Computed values

1. Li2TaNbO4 in P-6m2: r²SCAN density 7.52 g/cm3, decomposition energy ΔE_d (compound minus competing phases) 56 meV per atom, cohesion energy 6.15 eV per atom
2. Mg2RuH6 in Fm-3m: r²SCAN density 3.59 g/cm3, cohesion energy 3.04 eV per atom
3. LiMn2ReO6 in R3: PBE+U density 5.87 g/cm3
4. KVTcO5 in C2/c: r2SCAN+U density 4.07 g/cm3, decomposition energy ΔE_d (compound minus competing phases) 14 meV per atom
5. LiFe(PO4)(OH) in P-1: r2SCAN+rVV10 density 3.36 g/cm3, decomposition energy ΔE_d (compound minus competing phases) -13 meV per atom, cohesion energy 5.06 eV per atom [experiment: density 3.29 g/cm³ (tavorite, natural mineral, minor Mn)]
6. C4H4I2 in P-1: r2SCAN+D4 density 3.03 g/cm3, decomposition energy ΔE_d (compound minus competing phases) 296 meV per atom
7. Ba2ThO4 in C2/m: r²SCAN density 6.72 g/cm3, decomposition energy ΔE_d (compound minus competing phases) 65 meV per atom, cohesion energy 6.37 eV per atom
8. NbHS2 in P63/mmc: GGA-PBE density 3.66 g/cm3, decomposition energy ΔE_d (compound minus competing phases) -17 meV per atom, cohesion energy 4.71 eV per atom
9. Nb2O3Br4 in C2: r2SCAN+rVV10 density 4.26 g/cm3, decomposition energy ΔE_d (compound minus competing phases) 21 meV per atom, cohesion energy 5.02 eV per atom
10. half-Heusler HfIrBi in F-43m: GGA-PBE density 14.26 g/cm3, decomposition energy ΔE_d (compound minus competing phases) 55 meV per atom, cohesion energy 6.00 eV per atom, density of states at the Fermi level 0.02 per eV per atom
11. Ba2CaGa2Al2 in Immm: r²SCAN density 3.83 g/cm3, decomposition energy ΔE_d (compound minus competing phases) 65 meV per atom, cohesion energy 3.09 eV per atom, density of states at the Fermi level 0.70 per eV per atom
12. Ti4NiCd in P4/mmm: r²SCAN density 6.13 g/cm3, decomposition energy ΔE_d (compound minus competing phases) 8 meV per atom, cohesion energy 4.25 eV per atom, density of states at the Fermi level 0.62 per eV per atom
13. K3HTe in Pm-3m: r2SCAN+rVV10 density 2.76 g/cm3, decomposition energy ΔE_d (compound minus competing phases) -37 meV per atom, cohesion energy 2.41 eV per atom
14. Fe3Pd in P4/mmm: r²SCAN density 8.81 g/cm3, cohesion energy 4.53 eV per atom, density of states at the Fermi level 0.56 per eV per atom
15. Hg6Ge3Se11 in P1: r²SCAN density 6.64 g/cm3, decomposition energy ΔE_d (compound minus competing phases) 40 meV per atom, cohesion energy 2.35 eV per atom
16. Sm2Zn6Ge3 in P-62m: GGA-PBE density 7.36 g/cm3, decomposition energy ΔE_d (compound minus competing phases) -4 meV per atom, density of states at the Fermi level 0.16 per eV per atom
17. trirutile NiSb2O6: r2SCAN+rVV10 density 6.65 g/cm3, decomposition energy ΔE_d (compound minus competing phases) -129 meV per atom, cohesion energy 4.65 eV per atom
18. K2Be2TeS4 in Cmcm: r2SCAN+rVV10 density 2.79 g/cm3, decomposition energy ΔE_d (compound minus competing phases) 76 meV per atom, cohesion energy 3.74 eV per atom
19. MnSbF7 in Cmcm: r2SCAN+U density 4.16 g/cm3
20. Sr2CoSi2O7 in C2/c: r2SCAN+U density 4.08 g/cm3, decomposition energy ΔE_d (compound minus competing phases) 29 meV per atom
21. ZrCuB in Cmcm: r²SCAN density 7.15 g/cm3, decomposition energy ΔE_d (compound minus competing phases) 30 meV per atom, cohesion energy 5.84 eV per atom, density of states at the Fermi level 0.27 per eV per atom
22. Ba2MgWS6 in Fm-3m: r²SCAN density 4.826 g/cm3, mean nearest-neighbor separation 2.601 Å, length of lattice vector a 9.759 Å, average S-site bond length (2 nearest neighbors) 2.440 Å
23. SrHSeBr in C2/m: optB86b-vdW density 3.53 g/cm3, decomposition energy ΔE_d (compound minus competing phases) 91 meV per atom
24. MgAg2Cd in Fm-3m: GGA-PBEsol density 8.203 g/cm3, mean nearest-neighbor separation 2.851 Å, length of lattice vector a 6.584 Å, average Cd-site bond length (8 nearest neighbors) 2.851 Å [experiment: a = 6.639 Å (diffraction)]